| formula | symmetry | system | lab value | theory | remark | result |
|---|---|---|---|---|---|---|
| La3AlSe6 | Cmc2_1 | - | - | r2SCAN+rVV10 and r2SCAN | - | electron polaron coupling constant α 2.07; Eb (electron polaron) 56 meV; conduction-band polaron mass 1.7 m0; hole Fröhlich coupling constant 2.36; hole polaron stabilization energy 63 meV; effective mass of the hole polaron 2.3 m0 |
| LaPd3P2 | C2/m | - | - | r2SCAN meta-GGA | - | shortest Pd–P bond length 2.31 angstrom; shortest La–P bond length 3.08 angstrom |
| β-lutetium pyrosilicate | - | - | - | HSE06 hybrid DFT | - | net magnetization 0.0 Bohr magnetons per atom |
| Mg6CdZnO8 | P4/mmm | - | - | r2SCAN meta-GGA | - | phonon contribution to the Helmholtz free energy (T = 50 K) 64 meV/atom; phonon contribution to the Helmholtz free energy (T = 100 K) 63 meV/atom; phonon contribution to the Helmholtz free energy (T = 200 K) 57 meV/atom; phonon contribution to the Helmholtz free energy (T = 298 K) 42 meV/atom; phonon contribution to the Helmholtz free energy (T = 600 K) -38 meV/atom; phonon contribution to the Helmholtz free energy (T = 1000 K) -201 meV/atom |
| Ti2Mo5Co | Pmmm | - | - | r2SCAN meta-GGA | - | net magnetization 0.1 Bohr magnetons per atom |
| ZnPdP2O7 | Imma | - | - | r2SCAN meta-GGA | - | E_form -1.9 eV atom⁻¹ |
| Sc4AsS4 | C2/m | +1.5% uniaxial strain along [100] | - | HSE06 hybrid DFT | - | calculated E_gap 0.0 eV |
| ZnInGaSe2Te2 | C2 | - | - | HSE06 hybrid DFT | - | hole eff. mass (directional harmonic avg.) 0.291 m0 |
| Ba2GdInSe5 | Cmc2_1 | calculated at 600 K | - | r2SCAN+rVV10 | - | grain-interior phonon thermal conductivity parallel to a at 100 nm grain size 1.3 W m⁻¹ K⁻¹; phonon thermal conductivity in the b direction inside one 100 nm grain 0.47 W m⁻¹ K⁻¹; lattice thermal conductivity κL of an individual 100 nm crystallite along the c axis 0.57 W m⁻¹ K⁻¹ |
| triuranium octoxide | Cmmm | biaxial ε∥ = +1.5%, (010) plane | U3O8 (Amm2): band gap 1.89 eV (film, UV-vis spectroscopy) | HSE06 hybrid DFT | doubtful | calculated E_gap 2.8 eV |
| BaMn2AsP | I4mm | - | - | r2SCAN meta-GGA | - | calculated E_gap 0.5 eV |
| La2CoZn16 | R3m | - | - | r2SCAN meta-GGA | - | net magnetization 0.0 Bohr magnetons per atom |
| Nb2AuSn | I4/mmm | - | - | r2SCAN meta-GGA | - | Nb 4d contribution to N(EF) in states per eV per Nb atom 0.46; Au 5d contribution to N(EF) in states per eV per Au atom 0.090; Sn 5s contribution to N(EF) in states per eV per Sn atom 0.013; Sn 5p contribution to N(EF) in states per eV per Sn atom 0.13 |
| chalcopyrite GaAlP2 | - | - | - | r2SCAN+SOC | - | 900 K thermoelectric power (TEP) without doping -155 uV/K |
| YCo2B2 | I4/mmm | - | - | r2SCAN meta-GGA | - | centroid of the Y-projected phonon DOS 152 cm^-1; centroid of the Co-projected phonon DOS 274 cm^-1; centroid of the B-projected phonon DOS 528 cm^-1 |
| InSe(0001) [P-6m2] covered by GaS(0001) | - | - | - | r2SCAN+rVV10 with HSE06 band edges | - | VBM of the film relative to the substrate -0.400 eV; CBM of the film relative to the substrate 0.776 eV |
| a-ZrO2 with a Mo3Ti metal gate | - | - | - | r2SCAN meta-GGA | a learned potential made the glass; this method failed a lab check: effective work function on HfO₂ | effective work function (EWF) 3.99 eV |
| CdInPS | R3m | Tb on Cd's site, in the growth that favours it most | - | r2SCAN+rVV10 with HSE06 band edges | - | ΔHf (EF = E_VBM + Eg/2) 1.13 eV |
| Ca(SCN)2 | C2/c | at 300 K | - | r2SCAN meta-GGA | - | constant-volume heat capacity 1.77 MJ/(m³ K) |
| Na3U2HfN6 | C2/m | - | - | r2SCAN meta-GGA | - | E_form -1.3 eV atom⁻¹ |
| Au2Ge3 | P6_3/mmc | - | - | r2SCAN meta-GGA | - | total DOS at the Fermi energy calculated with SOC 0.37 per eV per atom |
| SrPd3Ge | Imma | - | - | r2SCAN meta-GGA | - | volume 21 A^3/atom |
| Nd2CoMnO6 | P21/c | (010) surface, ending in O over O and Nd | - | r2SCAN+U | 4f moments left out | Co magnetic moment (topmost sites, within atomic spheres) 2.46 μ_B; Mn magnetic moment (topmost sites, within atomic spheres) 2.67 μ_B |
| Y4SeS2 (10-17) surface | R-3m | - | - | r2SCAN meta-GGA | - | r2SCAN molecular adsorption energy of H2 -0.21 eV |
| ZnPdF6 | R-3 | calculated at 300 K | - | r2SCAN meta-GGA | - | phonon thermal conductivity 7.0 W m⁻¹ K⁻¹; phonon thermal conductivity of the isotopically pure crystal 7.0 W m⁻¹ K⁻¹; lattice thermal conductivity including grain-boundary scattering (100 nm grains) 5.2 W m⁻¹ K⁻¹; lattice thermal diffusivity αL 2.5 mm²/s; constant-volume heat capacity 2.81 MJ/(m³ K); heat-capacity-weighted anharmonic linewidth (% of frequency) 2.7 |
| Zr2NbC3 | P-3m1 | - | - | r2SCAN meta-GGA | - | bulk modulus K 257 GPa |
| CTGS | P321 | - | - | G0W0 with spin-orbit coupling | - | calculated E_gap 6.8 eV |
| Ba8AuP5 | I-4 | - | - | r2SCAN+rVV10 | - | calculated E_gap 1.1 eV |
| amorphous (Na2O)0.121(K2O)0.135(BaO)0.159(Al2O3)0.043(P2O5)0.542 | - | - | - | r2SCAN+rVV10 | a learned potential made the glass | minimum thermal conductivity at 300 K (Cahill-Pohl model) 0.76 W m⁻¹ K⁻¹; Cahill-Pohl lower limit to the thermal conductivity at high T 0.83 W m⁻¹ K⁻¹; longitudinal sound velocity 4.29 km/s; transverse sound velocity 2.25 km/s |
| TlSnBr3 | Cmcm | Cl substituting for Br (4-fold site), 1 in 18 | - | r2SCAN meta-GGA | - | unit cell dimension a 4.504 angstrom; b-axis lattice constant 13.67 angstrom; unit cell dimension c 11.07 angstrom; average of the 4 shortest interatomic distances from the doping site 3.046 angstrom; atomic volume change ΔΩ/Ω0 -0.082 % |
| SrNiN | P4_2/mmc | - | - | r2SCAN meta-GGA | - | volume 17 A^3/atom |
| NH4CuCl3 | P-4m2 | - | - | r2SCAN+U | - | N 2p orbital occupancy per atom 4.2; normalized first moment of the occupied N 2p projected density of states about EF -7.99 eV; H 1s orbital occupancy per atom 0.5; normalized first moment of the occupied H 1s projected density of states about EF -7.99 eV; Cu 3d orbital occupancy per atom 9.5; normalized first moment of the occupied Cu 3d projected density of states about EF -3.21 eV |